Computed values

HSE06 + spin-orbit coupling gives In0.625Al0.375As0.4375P0.5625/In0.3125Al0.6875As0.3125P0.6875 grown on GaAs(110) a valence band offset of In0.625Al0.375As0.4375P0.5625 with respect to In0.3125Al0.6875As0.3125P0.6875 of 0.413 eV, a calculated Eg(In0.625Al0.375As0.4375P0.5625) of 1.658 eV and a calculated Eg(In0.3125Al0.6875As0.3125P0.6875) of 2.044 eV.
r²SCAN gives Rb6O5PCl [F-43m] an average QTAIM atomic volume of Rb of 29.8 Å^3, an average QTAIM atomic volume of P of 3.0 Å^3, an average QTAIM atomic volume of O of 19.3 Å^3 and an average QTAIM atomic volume of Cl of 48.4 Å^3.
r²SCAN predicts that Ga2CaSr3 [Immm] has an elastic shear modulus of 10.8 GPa, a Young's modulus of elasticity of 28.0 GPa, a lateral contraction ratio ν of 0.29, a crystallographic density Dx of 3.41 g/cm3, a B of 21.9 GPa and a universal anisotropy index A^U of 0.27.
r²SCAN gives Ba2CaO2Cl2 [I4/mmm] an ab-plane effective electron mass of 0.47 m_e and an effective electron mass in the c direction of 0.75 m_e.
r2SCAN+U gives YMnW2O8 [P1] a net magnetic moment μ of 0.00 μB/atom.
r²SCAN predicts that Ca2AsPO7 [Cm] has a zz component of the Ca electric-field-gradient tensor in its principal axis system of -2.50 ×10²¹ V/m², an EFG asymmetry parameter η at the Ca site of 0.95, a Ca quadrupolar coupling constant CQ (absolute value) of 2.47 MHz, a highest ν_NQR(Ca) of 0.478 MHz, a zz component of the As electric-field-gradient tensor in its principal axis system of 17.8 ×10²¹ V/m² and an EFG asymmetry parameter η at the As site of 0.04.
r2SCAN+rVV10 predicts that stannite CdAg2GeSe4(001) [I-42m] has a surface energy γ of 0.35 J/m².
HSE06 + spin-orbit coupling predicts that Si1−xGex (x = 0.96875)/Si grown on Si0.5Ge0.5(001) has a conduction band offset of Si with respect to Si0.03125Ge0.96875 of -0.681 eV, a valence band offset of Si0.03125Ge0.96875 with respect to Si of 0.754 eV, a calculated Eg(Si0.03125Ge0.96875) of 0.719 eV and a calculated Eg(Si) of 0.793 eV.
r²SCAN predicts that Pd6Sr2SiSb [C2/m] has a Pd–Si nearest-neighbor distance of 2.38 Å, a Pd–Sb nearest-neighbor distance of 2.64 Å and a Sr–Pd nearest-neighbor distance of 3.13 Å.
r²SCAN gives Zn6Pr2Ge3 [P-62m] a plasma frequency of 1.75 eV, a root mean square (RMS) electron velocity on the Fermi surface of 4.17 ×10⁵ m/s, a bulk resistivity × electron mean free path of 73.3 ×10⁻¹⁶ Ω m², a ħω_p,min of 1.60 eV, a largest principal plasma frequency of 2.02 eV and a ρ × λ (best axis) of 59.1 ×10⁻¹⁶ Ω m².
r2SCAN+rVV10 predicts that FeOCl-type zirconium nitride bromide has an E_form of -1.90 eV per atom.
r²SCAN predicts that ZrTi3As2P2 [P3m1] (remark: metallic, and in good metals electrons carry most of the heat) has a bulk-to-shear modulus ratio of 1.54, a longitudinal sound velocity of 6.83 km s⁻¹, a vt of 4.03 km s⁻¹, a mean acoustic wave velocity of 4.46 km s⁻¹, a Debye temperature TD of 516 K and a minimum lattice thermal conductivity of 1.3 W/m·K.
B3LYP predicts that manganese phosphorus triselenide (MnPSe3) [R-3] (on the r2SCAN+rVV10 structure) has a calculated min. direct gap of 2.78 eV. Measurements on it find a band gap of 2.27 eV (rhombohedral van der Waals layered, optical absorption).
HSE gives VNbHf2N2 [Pm] a calculated Eg of 0.00 eV.
HSE predicts that interstitial Cu diffusion in gallium phosphide (GaP) (charge state +1) has a three-dimensional diffusion barrier of 0.44 eV.
r2SCAN+rVV10 gives orthorhombic InI (001) on monoclinic ZrMo2O8 (001) a work of separation per unit area of 0.341 J/m², a shortest interfacial contact distance of 2.44 Å and an interface dipole Δ of -0.189 eV.